Compound  Space group  Case  experiment  Functional  Remark  Result
selenium disulfide  #1  -  -  HSE06  -  high-frequency dielectric constant 4.77; index of refraction 2.18; birefringence 0.378; reflectivity below the band gap 0.138; electronic polarisability 10.9 Å³ per formula unit
hexagonal GST-225  #164  holes  -  HSE06 + spin-orbit coupling  -  Seebeck coefficient S at T = 300 K and doping concentration 1e+18 cm⁻³ 119 μV/K; Seebeck coefficient S at T = 300 K and doping concentration 1e+19 cm⁻³ 197 μV/K; Seebeck coefficient S at T = 300 K and doping concentration 1e+20 cm⁻³ 84 μV/K; Seebeck coefficient S at T = 300 K and doping concentration 1e+21 cm⁻³ 8 μV/K
InB$_3$Sb$_2$As$_2$  #38  -4.5% biaxial strain in the (001) plane, other dimensions held  -  MACE-MPA-0 (machine-learned potential)  -  wavenumber of the lowest-lying optical phonon at the Brillouin zone centre (negative if imaginary) 35.45 cm^-1
copper barium tin sulfide  #152  -  band gap 1.96 eV (powder, 295 K, diffuse reflectance)  HSE06  -  calculated E$_{gap}$ 1.6 eV
BaCaZn$_{17}$  #160  -  -  r2SCAN  -  product of resistivity and electron mean free path along the least favourable axis 18.3 ×10⁻¹⁶ Ω m²
Au$_2$F  #5  -  -  r2SCAN  -  heat of formation -0.5 eV per atom
cubic silver(111) on an orthorhombic AlGaN$_2$(010) [wurtzite (10-10)] substrate  -  -  -  r²SCAN+rVV10  -  d$_{min}$ (film–substrate) 2.29 Å; potential step due to the interface dipole -0.153 eV
Y2Cu2Sn3  Cmcm  -  -  r2SCAN  -  electric field gradient V$_{zz}$ at Cu -1.57 ×10²¹ V/m²; η$_Q$(Cu) 0.70; absolute value of the nuclear quadrupole coupling constant of copper 8.38 MHz; highest zero-field quadrupole resonance frequency of the Cu nuclei 4.52 MHz
tetraindium triselenide  #58  V$_{In}$, site 4g at 0.1 0.43 0  -  r²SCAN+rVV10 with HSE06 band edges  -  (0/-) defect level above the top of the valence band 0.01 eV; (0/-) defect level below the bottom of the conduction band 0.59 eV
TaNbO$_5$  #62  -  -  r2SCAN  -  position of the strongest infrared absorption band 619 cm^-1; highest infrared intensity among the vibrational modes 2618 km/mol; total intensity of the IR-active modes 16573 km/mol; maximum polar LO phonon wavenumber 1023 cm^-1
GaAlS$_3$  #159  -  -  r²SCAN+rVV10  -  interlayer slip barrier per unit area 0.35 meV/Å²
CaOCl  #12  sheet, 1 layer  -  r²SCAN+D3(BJ)  -  heat of formation -2.5 eV per atom
NaLiAlF$_5$  #15  -  -  r2SCAN  -  calculated E$_{gap}$ 8.0 eV
TlBa$_2$MnCl$_8$  #2  -  -  r²SCAN+U+rVV10  -  band center ε_3d − E$_{VBM}$ of occupied Mn states -3.80 eV; chlorine 3p occupation number per atom 5.6; band center ε_3p − E$_{VBM}$ of occupied Cl states -1.83 eV
ScRu$_2$Si$_2$  #139  -  -  r2SCAN  -  wavelength at the reflectance minimum 470 nm; dip reflectivity R$_{dip}$ 39 %
Cs$_2$NaCrH$_6$  #164  -  -  r2SCAN  -  E above hull 0.0 meV atom⁻¹; cohesive energy 2.28 eV per atom; density ρ 2.94 g/cc
CdSiAsP  I212121  As vacancy  -  r²SCAN with HSE06 band edges  further charges may be stable  no-phonon line energy for electron trapping by the defect in charge state 0 0.99 eV; structural relaxation energy after a defect of charge 0 captures an electron 0.16 eV; average phonon energy ⟨ħω⟩ for electron trapping at a defect of charge 0 39 meV; classical barrier height E$_b$ for radiationless electron capture at defect charge 0 1.05 eV; peak emission energy E$_{em}$ for electron capture at charge 0 (if radiative) 0.82 eV; FWHM at 300 K of the luminescence from electron capture by a centre of charge 0 0.23 eV
CsTlCl$_4$  #14  -  -  r²SCAN+rVV10  -  cesium 5p occupation number per atom 6.0; band center ε_5p − E$_{VBM}$ of occupied Cs states -5.62 eV; thallium 6s occupation number per atom 1.0; band center ε_6s − E$_{VBM}$ of occupied Tl states -5.71 eV; thallium 6p occupation number per atom 1.3; chlorine 3p occupation number per atom 5.5
Ti$_8$Mo$_2$Ir  #12  -  -  r2SCAN  -  bandgap calculated with spin–orbit coupling (SOC) 0.00 eV
Ni$_3$Ga$_3$Al  #160  -  -  r2SCAN  -  compression modulus 148 GPa
KRuSe$_2$  #160  -  -  r2SCAN  -  V/N 23 Å^3/atom
Ca$_3$PdZn  #11  -  -  r2SCAN  -  palladium 4d occupation number per atom 9.7; band center ε_4d − E$_F$ of occupied Pd states -2.87 eV; zinc 3d occupation number per atom 10; band center ε_3d − E$_F$ of occupied Zn states -7.51 eV
barium hexafluorohafnate  #67  H$_{i}$  -  DD-RSH-CAM  -  (+/-) defect level above the top of the valence band 9.11 eV; (+/-) defect level below the bottom of the conduction band 4.15 eV
orthorhombic barium metaniobate (001) on a tetragonal neodymium oxybromide (001) substrate  -  -  -  r²SCAN+rVV10  -  work of separation (WoS) 0.34 J m-2; d$_{min}$ (film–substrate) 2.90 Å; potential step due to the interface dipole 0.77 eV